Computed values

rhombohedral In2Ga5As7 (#160) | PBEsol | volume 24.2 Å³ per atom
ZrNb3C3 (R3m) | r²SCAN | volume 13.0 Å³ per atom
tetragonal Ba4CoS5 (#129) | r²SCAN | volume 29.2 Å³ per atom
BaDy2CoO5 (Immm) | r²SCAN+U | volume 13.8 Å³ per atom [measured: volume 13.93 Å³/atom (diffraction)]
triclinic Ti7Nb8PdC16 (#2) | r²SCAN | volume 10.8 Å³ per atom
cubic Fr2AgAsCl6 (#225) | r²SCAN | volume 29.0 Å³ per atom
monoclinic ScGe2GaSeS4 (#8) | PBEsol | volume 20.2 Å³ per atom
HoAgSe2 (I41md) | r²SCAN | volume 24.4 Å³ per atom
gamma-Ge3N4 (#227) | HSE06+D3 | volume 9.6 Å³ per atom
orthorhombic SrMnOS (#36) | r²SCAN | volume 20.1 Å³ per atom
tetragonal ZrRu2Ge2 (#139) | HSE06 | volume 16.4 Å³ per atom
Ga3NP2 (P3m1) | PET-MAD-S 1.6 (machine-learned potential) | volume 17.1 Å³ per atom
orthorhombic CuPdNi2Al2 (#38) | PBEsol | volume 12.3 Å³ per atom
orthorhombic CsMnIrH6 (#19) | r²SCAN | volume 12.0 Å³ per atom
rhombohedral YRuF6 (#148) | r²SCAN | volume 15.3 Å³ per atom
orthorhombic Pt3CuAl (#63) | r²SCAN | volume 14.1 Å³ per atom
tetragonal RbK2TeF (#123) | SevenNet-0 (machine-learned potential) | volume 31.2 Å³ per atom
monoclinic KMnGa2(PO4)3·2H2O (#15) | r²SCAN+U | volume 11.6 Å³ per atom [measured: volume 11.63 Å³/atom (298 K, diffraction)]
triclinic C4H7N5O (#2) | r²SCAN+rVV10 | volume 8.3 Å³ per atom [measured: volume 8.73 Å³/atom (100 K, diffraction)]
cubic VMoCr2 (#225) | r²SCAN | volume 13.2 Å³ per atom
CsCeBeS4 (P21/m) | r²SCAN+rVV10 | volume 24.6 Å³ per atom
trigonal Y2CN2O2 (#164) | optB88-vdW | volume 14.1 Å³ per atom
rhombohedral TiPd4Al3 (#166) | EAM (force field) | volume 16.4 Å³ per atom
orthorhombic C4H6N2S2Pb (#59) | r²SCAN+rVV10+SOC | volume 13.9 Å³ per atom